GW (G₀W₀@r2SCAN) run on orthorhombic HfSnO4 [Cmmm] finished: computed least direct gap = 4.65 eV, quasiparticle weight at valence top = 0.77, quasiparticle weight at conduction bottom = 0.84, computed band gap with spin-orbit coupling = 4.65 eV, computed least direct gap with spin-orbit coupling = 4.65 eV
HSE06 run on monoclinic Rb2Ac2USe6 [C2/m] finished: computed least direct gap = 2.74 eV
GW (G₀W₀@r2SCAN) run on monoclinic BaFe2S3 [Pm] finished: computed least direct gap = 1.50 eV, computed band gap with spin-orbit coupling = 1.49 eV, quasiparticle weight at valence top = 0.66, quasiparticle weight at conduction bottom = 0.66; vs experimental value: BaFe2S3 (Cmcm): band gap = 0.16 eV (Arrhenius fit of resistivity)
HSE06 run on rhombohedral CaSc2HfS6 [R3] finished: computed least direct gap = 2.87 eV, computed band gap with spin-orbit coupling = 2.83 eV, computed least direct gap with spin-orbit coupling = 2.85 eV
HSE06 run on orthorhombic Cs2WSe4 [Pnma] finished: computed least direct gap = 2.26 eV
HSE06 run on trigonal Ba3CrPu2O9 [P-3m1] finished: computed least direct gap = 1.80 eV
GW (G₀W₀@r2SCAN) run on triclinic TeS [P1] finished: computed least direct gap = 1.80 eV, quasiparticle weight at valence top = 0.74, quasiparticle weight at conduction bottom = 0.76, computed band gap with spin-orbit coupling = 1.37 eV, computed least direct gap with spin-orbit coupling = 1.72 eV
HSE06 run on Rb4H2BrCl [P2/m] finished: computed least direct gap = 4.48 eV, computed band gap with spin-orbit coupling = 4.40 eV